crystal & symmetry & case & method & remark & magnetic moment per atom [μ_B/atom] & lab value \\
\hline
Li$_{4}$MgRh$_{3}$O$_{8}$ & R$\bar{3}$m & - & r2SCAN & - & 0.00 & - \\
Mn3Ir & P63/mmc & - & r2SCAN & - & 1.00 & - \\
ilmenite NiTiO$_{3}$ & R$\bar{3}$ & - & optB88-vdW & not the ground state & 0.40 & saturation moment per atom = 0.446 μB (in a saturating field, 1.5 K, pulsed-field magnetisation) \\
CaTi$_{2}$O$_{5}$ & Pmmn & - & HSE06 & - & 0.00 & - \\
Cu$_{4}$Co$_{4}$Pt$_{2}$MnNi & I4/mmm & - & PBEsol & - & 0.95 & - \\
Ba$_{2}$CrNbO$_{6}$ & P6$_{3}$/mmc & - & r2SCAN+U & - & 0.00 & - \\
Bi$_{2}$VTe$_{5}$ & P$\bar{1}$ & - & r2SCAN+rVV10 & the magnetic order is undecided & 0.20 & - \\
Ca3In2N3 & I4/mmm & - & r2SCAN & the magnetic order is undecided & 0.06 & - \\
Hg2SnSiP4 & I-4 & - & r2SCANh & - & 0.00 & - \\
Mn$_{4}$Nb$_{2}$O$_{9}$ & P$\bar{3}$c1 & - & r2SCAN+U & - & 0.00 & - \\
Pd$_{14}$PtZn & P4/mmm & - & r2SCAN & - & 0.32 & - \\
RbCuF$_{3}$ & I4/mcm & - & r2SCAN & - & 0.00 & - \\
SnMoO$_{4}$ & I4$_{1}$md & - & r2SCAN & - & 0.33 & - \\
Mg$_{3}$Ga$_{3}$N$_{5}$ & P2/m & - & HSE06 & - & 0.00 & - \\
almandine (Fe$_{3}$Al$_{2}$Si$_{3}$O$_{12}$) & - & - & rVV10 & in its own antiferromagnetic order & 0.00 & - \\
BiSb & R3m & - & rev-vdW-DF2 & - & 0.00 & - \\
MnNi$_{2}$Al$_{4}$ & R$\bar{3}$m & - & r2SCAN & - & 0.00 & - \\
Cu6Sn5 & C2/c & - & r2SCAN & - & 0.00 & - \\
CrCl2F & Immm & - & r2SCAN+U+rVV10 & - & 0.00 & - \\
YAl & Cmcm & - & r2SCAN & - & 0.14 & - \\
Co2Ga2Se5 & P-3m1 & at 1.5 GPa & HSE06+SOC & - & 0.22 & - \\
KEuGeS$_{4}$ & P2$_{1}$ & - & r2SCAN+D3 & - & 0.86 & - \\
Sc$_{3}$NiSi$_{3}$ & C2/m & - & r2SCAN & - & 0.00 & - \\
HfMnPdRh & F$\bar{4}$3m & - & r2SCAN & - & 1.17 & - \\
Ba5InTe6 & C2/m & - & r2SCAN+rVV10 & - & 0.00 & - \\
BiMn(AsO$_{4}$)$_{2}$ & I$\bar{4}$m2 & - & r2SCAN+U & - & 0.39 & - \\
NaGdRuH$_{6}$ & F$\bar{4}$3m & - & HSE06 & - & 0.78 & - \\
RhPd$_{2}$Pt$_{2}$ & R$\bar{3}$m & - & r2SCAN & - & 0.53 & - \\
CrVF$_{6}$ & R$\bar{3}$ & - & r2SCAN+U & - & 0.62 & - \\
Fe4Ni5PtCu2 & I4/mmm & - & GAM & - & 1.21 & - \\
ZrVS$_{2}$Se$_{2}$ & P$\bar{3}$m1 & +2% biaxial strain in the (0001) plane & LDA & - & 0.17 & - \\
BeAl$_{2}$SiN$_{4}$ & I$\bar{4}$2m & - & HSE06 & - & 0.00 & - \\